Simulation summary

compound	space group	system	theory	result	experiment
tetragonal ZrTi2NbN4	P4mm, no. 99	-	DFT (PBEsol)	elastic stiffness coefficient c33 594.2 GPa; elastic stiffness coefficient c44 130.0 GPa; Poisson's ratio (Voigt–Reuss–Hill average) 0.257; polycrystalline longitudinal elastic wave velocity v_l 8.743 km s⁻¹; polycrystalline transverse sound velocity 5.000 km s⁻¹; Debye temperature Θ_D from the average sound velocity 760.1 K	-
hexagonal HfTaNb2N4	P-6m2, no. 187	-	DFT (PBEsol)	elastic stiffness coefficient c33 653.4 GPa; elastic stiffness coefficient c44 183.1 GPa; Poisson's ratio (Voigt–Reuss–Hill average) 0.244; polycrystalline longitudinal elastic wave velocity v_l 7.147 km s⁻¹; polycrystalline transverse sound velocity 4.156 km s⁻¹; Debye temperature Θ_D from the average sound velocity 624.0 K	-
rhombohedral ZrVWC2	R3m, no. 160	-	r2SCAN meta-GGA	elastic stiffness coefficient c33 462.5 GPa; elastic stiffness coefficient c44 128.2 GPa; isotropically averaged Drude plasma energy 4.235 eV; free-carrier plasma energy in the ab plane 4.225 eV; unscreened plasma frequency along c 4.255 eV; direction-averaged resistivity scaling figure of merit (ρ_0λ) 15.84 10⁻¹⁶ Ω m²	-
tetragonal B3N2As	I-4m2, no. 119	biaxially strained by +1.6% in the (001) plane	DFT (PBEsol)	elastic stiffness coefficient c33 479.3 GPa; elastic stiffness coefficient c44 240.0 GPa; elastic strain energy 6.937 meV atom⁻¹; avg. in-plane stress (+ = tension) 8.376 GPa; Poisson's ratio (Voigt–Reuss–Hill average) 0.150; polycrystalline longitudinal elastic wave velocity v_l 10.68 km s⁻¹	-
α-cristobalite SiO2	-	at 6 GPa	DFT (PBEsol)	elastic stiffness coefficient c33 69.20 GPa; elastic stiffness coefficient c44 70.53 GPa; Poisson's ratio (Voigt–Reuss–Hill average) 0.151; polycrystalline longitudinal elastic wave velocity v_l 5.839 km s⁻¹; polycrystalline transverse sound velocity 3.744 km s⁻¹; Debye temperature Θ_D from the average sound velocity 542.3 K	SiO2 (P43212) at ambient pressure: C33 = 42.4 GPa (Brillouin scattering), C44 = 67.2 GPa (Brillouin scattering); SiO2 (amorphous, vitreous silica) at ambient pressure: transverse speed of sound = 3.75 km/s (ultrasonics); SiO2 (cristobalite, P41212) at ambient pressure: Debye temperature = 475 K (low-temperature limit); SiO2 (quartz, P3121) at ambient pressure: longitudinal speed of sound = 5.97 km/s (mean over crystal orientations); SiO2 (α-cristobalite, P41212) at ambient pressure: Poisson's ratio = -0.16 (average over directions)
Ba2NH	R-3m	-	DFT (PBEsol)	elastic stiffness coefficient c33 55.56 GPa; elastic stiffness coefficient c44 19.71 GPa; Poisson's ratio (Voigt–Reuss–Hill average) 0.257; polycrystalline longitudinal elastic wave velocity v_l 3.551 km s⁻¹; polycrystalline transverse sound velocity 2.030 km s⁻¹; Debye temperature Θ_D from the average sound velocity 235.4 K	-
BNO4	I-4	-	DFT (PBEsol)	elastic stiffness coefficient c33 241.1 GPa; elastic stiffness coefficient c44 134.4 GPa; Poisson's ratio (Voigt–Reuss–Hill average) 0.181; polycrystalline longitudinal elastic wave velocity v_l 9.098 km s⁻¹; polycrystalline transverse sound velocity 5.676 km s⁻¹; Debye temperature Θ_D from the average sound velocity 929.2 K	-
tetragonal In2AlAs3	I-4m2, no. 119	-	DFT (PBEsol)	elastic stiffness coefficient c33 85.72 GPa; elastic stiffness coefficient c44 39.65 GPa; Poisson's ratio (Voigt–Reuss–Hill average) 0.287; Vickers hardness H_V from an empirical formula 4.571 GPa; polycrystalline longitudinal elastic wave velocity v_l 4.472 km s⁻¹; polycrystalline transverse sound velocity 2.445 km s⁻¹	-